Table 9. Electron affinity of some elements
Element	EA (kJ/mol)
ytterbium (Yb)	unbound
phosphorus (P)	72
ruthenium (Ru)	101
silicon (Si)	134